Calculated properties

[r2SCAN] B8Fe3Ta7 (P6/mmm): resistivity × MFP, worst axis = 31.2 ×10⁻¹⁶ Ω m², transport spin polarization P_t = -5 %
[r²SCAN+DMFT at 600 K with a fixed double counting, paramagnetic] CoIr (I41/amd), double counting: fixed, kelvin: 600: calculated paramagnetic-phase band gap from dynamical mean-field theory = 0.0 eV
[r2SCAN] Ti3Nb2Mo (P21/m): incompressibility = 152 GPa
[r²SCAN+rVV10] cubic germanium telluride (111)/orthorhombic Ag2BaSnSe4(010) interface: work of separation = 0.38 J/m^2, closest atomic contact across the interface = 2.76 Å, potential step due to the interface dipole = 0.01 eV
[r2SCAN] CuF6Fr2Rb (Fm-3m): electron occupation of the 4p subshell per rubidium atom = 6.0, centroid of the occupied Rb 4p PDOS (E_VBM = 0) = -7.71 eV, electron occupation of the 3d subshell per copper atom = 8.7, centroid of the occupied Cu 3d PDOS (E_VBM = 0) = -2.93 eV, electron occupation of the 2p subshell per fluorine atom = 5.7, centroid of the occupied F 2p PDOS (E_VBM = 0) = -1.50 eV
[r2SCAN] Mn3MoSc2 (C2/m): DOS at E_F = 0.86 per eV per atom
[r2SCAN] AsPt5Zn (P4/mmm): absorptive part of the interband relative permittivity at 0.5 eV = 29, absorptive part of the interband relative permittivity at 0.75 eV = 22, absorptive part of the interband relative permittivity at 1 eV = 35, absorptive part of the interband relative permittivity at 1.25 eV = 48, absorptive part of the interband relative permittivity at 1.5 eV = 51, absorptive part of the interband relative permittivity at 2 eV = 37
[r2SCAN] TiZn3 (P63/mmc): incompressibility = 115 GPa
[r²SCAN+rVV10] hexagonal YGa2(0001)/monoclinic vanadium pentoxide (001) interface (remark: this method failed a lab check: work of separation): work of separation = 4.77 J/m^2
[r2SCAN] α-germanium(II) selenide (Pnma): calculated bandgap = 1.12 eV; vs experiment: band gap 1.0 eV (single crystal, optical absorption)
[WC] CsIBr2 (cesium dibromoiodate(I)) (R-3m): conduction-band effective mass = 0.80 m₀
[HSE03] O3SiV(001) (C2/c), 7.4 Å slab (remark: not the ground state): surface ionisation energy = 4.39 eV